DFT (r2SCAN) run on Ca2ZnWO6 (P21/c) finished: effective mass of electrons = 2.81 m_e
DFT (r2SCAN) run on CsO3Ta (C2/m, monoclinic) finished: D_calc = 6.76 g cm⁻³, cohesive energy = 6.28 eV atom⁻¹
DFT (r2SCAN) run on Cs2Cu2S4Sn (Fddd, orthorhombic) finished: D_calc = 3.95 g cm⁻³, signed distance to the hull of all other phases (positive above) = 8 meV atom⁻¹, cohesive energy = 3.54 eV atom⁻¹
DFT (PBEsol) run on GdPt2 (Fd-3m) finished: total magnetic moment per atom = 0.00 μB per atom [measured: net moment = 2.33 μB/atom (roughly, by magnetic measurements)]
r2SCAN+rVV10 run on 9R-BaMnO3 (R-3m, rhombohedral) finished: formation energy from the elements = -2.70 eV atom⁻¹
DFT (PBEsol) run on 2H-Ge finished: Hill-averaged shear modulus GH = 46.12 GPa, aggregate Young's modulus Y (VRH) = 112.2 GPa, elastic stiffness c11 = 132.6 GPa, elastic stiffness c12 = 37.23 GPa, elastic stiffness c13 = 25.39 GPa, elastic stiffness c33 = 153.5 GPa [measured: Ge (Fd-3m): shear modulus = 52 GPa (300 K), Young's modulus = 128 GPa]
hybrid DFT (HSE06) run on AgNaO (I4/mmm, tetragonal) finished: calculated min. direct gap = 2.61 eV
r2SCAN+U run on FeIrNaO6Sr (P2_1, monoclinic) finished: total magnetic moment per atom = 0.00 μB per atom
DFT (PBEsol) run on TaRu3C (Pm-3m) finished: B0 = 320 GPa
DFT (r2SCAN) run on Br4Cu3Rb (P2, monoclinic) finished: volume = 28.3 Å3/atom
r2SCAN+U+rVV10 run on CsMnCrBr6 (R3) finished: electron DOS mass = 0.95 m_e, closest approach in energy of the next band to the lowest conduction band in the vicinity of the CBM = 1.11 eV, electron effective mass in the lightest direction = 0.66 m_e, largest principal value of the conduction-band effective mass tensor = 0.75 m_e, interband spacing to the next-higher band at the electron band edge = 1.35 eV, DOS effective mass md* for holes = 3.46 m_e
DFT (r2SCAN) run on BiIO2Sr (Cmmm, orthorhombic) finished: electronic part of the relative permittivity at the r²SCAN level = 4.49